{"compound": "platinum diselenide (PtSe2)", "space_group": "R-3m, No. 166", "method": "r2SCAN with spin–orbit coupling", "remark": "The undoped crystal's own electrons and holes change the coefficient by 10 μV/K or more up to 10¹⁹ per cm³ at 600 K and up to 10²⁰ at 900 K, and the second set's often at heavier doping and lower temperature too. Those values, of which some even have their sign reversed, hang on the gap, and on giving electrons and holes the same relaxation time. r2SCAN usually makes a gap too narrow. HSE06 gives these bands a gap of 0.76 eV", "intrinsic conductivity per unit relaxation time (σ/τ) at room temperature [×10¹⁸ per Ω m s]": 0.00083, "intrinsic conductivity per unit relaxation time (σ/τ) at T = 600 K [×10¹⁸ per Ω m s]": 0.21, "intrinsic conductivity per unit relaxation time (σ/τ) at T = 900 K [×10¹⁸ per Ω m s]": 1.6}
{"compound": "ordered Sr0.5Ca0.5AlSiN3", "space_group": "P1, No. 1", "method": "HSE", "calculated direct band gap [eV]": 4.63, "calculated Eg^SOC [eV]": 4.63}
{"compound": "GeV", "space_group": "Cmcm, No. 63", "method": "r²SCAN", "stiffness coefficient c11 [GPa]": 196, "stiffness coefficient c12 [GPa]": 87.9, "stiffness coefficient c13 [GPa]": 67.5, "stiffness coefficient c22 [GPa]": 278, "stiffness coefficient c23 [GPa]": 9.5, "stiffness coefficient c33 [GPa]": 257}
{"compound": "N3NaSi2", "space_group": "Cmc21, No. 36", "method": "r²SCAN", "upper bound on the polarization switching barrier [meV/atom]": 351, "upper bound on the ideal switching field [MV/cm]": 177, "energy of the nonpolar reference structure relative to the polar phase [meV/atom]": 351}
{"compound": "lanthanum oxybromide (LaOBr)", "space_group": "P4/nmm, No. 129", "method": "revPBE+D3", "average volume per atom [Å³/atom]": 21.0, "experiment": "volume = 21.07 Å³/atom (diffraction)"}
{"compound": "At2ClY", "space_group": "R3m, No. 160", "method": "rev-vdW-DF2", "E_f [eV atom⁻¹]": -1.62}
{"compound": "Ge2O3", "space_group": "R-3, No. 148", "method": "HSE", "median energy of optical transitions [eV]": 9.068}
{"compound": "low cordierite Al4Mg2O18Si5", "system": "H interstitial defect", "method": "HSE", "trap level Et − Ev (-1/+1) [eV]": 4.77, "trap depth Ec − Et (-1/+1) [eV]": 1.95}
{"compound": "BC3V6", "space_group": "P21/m, No. 11", "method": "r²SCAN", "density of states at the Fermi energy [per eV per atom]": 0.52}
{"compound": "As4In2MgSn", "space_group": "I-42m, No. 121", "system": "ε_biax = +1% in the (001) plane", "method": "r²SCAN", "average volume per atom [Å³/atom]": 28.3}
{"compound": "B12H18N2Na2", "space_group": "P-3m1, No. 164", "method": "r2SCAN+rVV10 shifted to the HSE06 gap", "refractive index at 589 nm (E ⊥ c)": 1.73, "c-axis refractive index at 589 nm": 1.72}
{"compound": "Mg14TiY", "space_group": "Pm, No. 6", "method": "r²SCAN", "density of states at the Fermi energy [per eV per atom]": 0.38}
{"compound": "Pb4GeSn3", "space_group": "Cmm2", "system": "+3.6% uniaxial strain along [001], other dimensions held", "method": "r²SCAN", "D(E) averaged from about 0.2 eV below to about 0.2 eV above EF [states/eV per atom]": 0.193, "E_strained − E_unstrained [meV/atom]": 7.357, "uniaxial stress σ (positive in tension) [GPa]": 1.678}
{"compound": "Ag2Ga2LaSr", "space_group": "P-3m1, No. 164", "method": "SevenNet-0 (machine-learned potential)", "Voigt–Reuss–Hill shear modulus [GPa]": 15.34, "Young's modulus (Voigt–Reuss–Hill average) [GPa]": 41.09, "elastic stiffness constant C11 [GPa]": 80.26, "elastic stiffness constant C12 [GPa]": 43.19, "elastic stiffness constant C13 [GPa]": 30.25, "elastic stiffness constant C33 [GPa]": 43.80}
{"compound": "ordered ZrTe0.5Se0.5", "space_group": "P-1, No. 2", "method": "r²SCAN", "E_f [eV atom⁻¹]": -1.20}
{"compound": "CsCl-type lithium auride", "method": "r²SCAN", "real part of the dielectric constant at a wavelength of 633 nm": -25, "ε2 at 633 nm": 16}
{"compound": "TiMo2", "space_group": "Fmmm", "method": "r²SCAN", "average volume per atom [Å³/atom]": 15.8}
{"compound": "Ca2O2S2Sn", "space_group": "C2/m, No. 12", "method": "r²SCAN", "calculated VBM–CBM gap [eV]": 2.76}
{"compound": "In2W3O12", "space_group": "Pm", "method": "r²SCAN", "density [g/cm^3]": 4.49, "energy above the convex hull of competing phases [meV/atom]": 62, "E_coh per atom [eV atom⁻¹]": 5.81}
{"compound": "LaPt2Zn2", "space_group": "I4/mmm", "method": "r²SCAN", "resistivity at room temperature with current parallel to a [μΩ-cm]": 19, "ρ (I ∥ c) at room temperature [μΩ-cm]": 23}
{"compound": "LaN2", "space_group": "C2/c", "system": "(010) surface, 8.2 Å film", "method": "r²SCAN", "average nearest-neighbor distance ⟨dNN⟩ [Å]": 1.668, "z_max − z_min of the slab's atomic positions [Å]": 7.075, "shortest interatomic distance [Å]": 1.244}
{"compound": "C11H14N2O4", "space_group": "P21, No. 4", "method": "r2SCAN+rVV10", "modulus of elasticity in shear [GPa]": 6.4, "elastic modulus [GPa]": 16.6, "Poisson's ratio": 0.31, "density [g/cm^3]": 1.49, "hydrostatic bulk modulus [GPa]": 13.8, "universal anisotropy index A^U": 2.4}
{"compound": "BeMn6Nb4Ni(11-21) slab", "space_group": "P-3m1, No. 164", "system": "spin polarization neglected", "method": "GGA-PBEsol", "surface energy σ [J m⁻²]": 3.42}
{"compound": "Be3CoCu2Fe", "space_group": "I4mm, No. 107", "system": "double counting: fixed, bands: r2scan, kelvin: 600", "method": "r2SCAN+DMFT at 600 K with a fixed double counting, paramagnetic", "Eg (DMFT, paramagnetic) [eV]": 0.0, "largest dynamically screened local magnetic moment along a single axis in the paramagnetic phase (DMFT) [μB]": 1.28, "maximum instantaneous local moment along a single axis (DMFT) [μB]": 2.01}
{"compound": "C14H12CoN4O5", "space_group": "C2/m, No. 12", "method": "r2SCAN+rVV10", "distance between the nearest cobalt and oxygen atoms [Å]": 2.06}
{"compound": "Al2CuRu3(10-10) slab", "space_group": "P-3m1, No. 164", "system": "film 10.9 angstroms in thickness", "method": "rev-vdW-DF2", "remark": "doubtful: it includes the strain energy of another functional's geometry", "surface energy σ [J m⁻²]": 2.51}
{"compound": "Fe6CoRh5", "space_group": "Immm", "method": "r²SCAN", "E_f [eV atom⁻¹]": -0.22}
{"compound": "N7Si4SrTi", "space_group": "P63mc, No. 186", "system": "double counting: following, bands: pbesol, kelvin: 600", "method": "PBEsol+DMFT at 600 K", "magnetic-ion contribution to the states at the poorer edge of the DMFT gap (0 if there is no gap or a wide band sets it) [%]": 85}
{"compound": "Co3SnB", "space_group": "Pm-3m", "system": "(100) surface, ending in Co2B over CoSn", "method": "r²SCAN", "electron work function [eV]": 5.20}
{"compound": "Sr2Au3Sn4Bi", "space_group": "P-4m2", "method": "r²SCAN", "Vzz(Sr) [×10²¹ V/m²]": 1.96, "Sr-site field-gradient asymmetry parameter": 0.77, "absolute value of the nuclear quadrupole coupling constant of strontium [MHz]": 14.5, "position of the highest-frequency peak in the strontium NQR spectrum [MHz]": 2.29, "Vzz(Bi) [×10²¹ V/m²]": -37.2, "Bi-site field-gradient asymmetry parameter": 0.00}
{"compound": "AgCu6Ni", "space_group": "Pmm2, No. 25", "method": "r²SCAN", "maximum distance from Ni to its first-shell neighbors [Å]": 2.616}
{"compound": "strontium stannate (SrSnO3)", "space_group": "Imma, No. 74", "system": "Sb-on-Sn substitution", "method": "r2SCAN with HSE06 band edges", "remark": "further charges may be stable; The perfect crystal gains by a distortion that a defect or a carrier set off in another calculation, so it is probably unstable at 0 K, and these numbers are for the undistorted form", "trap level Et − Ev (0/+1) [eV]": 3.45, "donor ionization energy (0/+1) [eV]": 0.02}